{"formula": "cubic Al₂Lu₆N", "sg": "Fm3̄m, no. 225", "xc": "DFT (r2SCAN)", "compression modulus [GPa]": 74}
{"formula": "monoclinic GaMg₆Sn₅", "sg": "P2/m, no. 10", "xc": "DFT (r2SCAN)", "unscreened Drude plasma energy [eV]": 8.86, "minimum principal-axis bare plasma energy ħω_p,min [eV]": 7.69, "lowest plasmon excitation energy [eV]": 12.89, "−Re(ε)/Im(ε) at a wavelength of 633 nm": 0.35, "solar absorptivity of the opaque material [%]": 18, "luminous transmittance T_lum for a 10 nm thin film [%]": 17}
{"formula": "monoclinic Ba₃CaCl₄Si₂Sr₂", "sg": "C2, no. 5", "xc": "hybrid DFT (HSE06)", "calculated band gap E_g [eV]": 0.66}
{"formula": "monoclinic Ba₂CaS₄Sr", "sg": "P2/m, no. 10", "xc": "hybrid DFT (HSE06)", "electronic dielectric constant": 4.37, "index of refraction": 2.09, "birefringence Δn": 0.009, "R (below E_g)": 0.125, "electronic polarizability α_e [Å³ per formula unit]": 29.0}
{"formula": "F-43m SiGe(110) on P-4m2 Si3Ge(112) [diamond structure (110)]", "xc": "r2SCAN+rVV10", "ideal work of separation (W_sep) [J/m2]": 3.32, "minimum distance across the interface d_min [Å]": 2.35, "interfacial dipole energy [eV]": 0.137}
{"formula": "hexagonal Ag₃Au₂La₃", "sg": "P6̄2m, no. 189", "xc": "DFT (PBEsol)", "lowest zone-center optical phonon frequency (negative if imaginary) [1/cm]": 45.20}
{"formula": "Cu2AuIn2", "sg": "P3m1", "xc": "hybrid DFT (HSE06)", "remark": "doubtful: it includes the strain energy of another functional's geometry", "formation energy [eV atom⁻¹]": -0.13}
{"formula": "tetragonal C₂CuRb", "sg": "P4₂/mmc, no. 131", "xc": "DFT (r2SCAN)", "volume per atom [Å^3/atom]": 24.9, "measured": "volume = 25.13 Å³/atom (diffraction)"}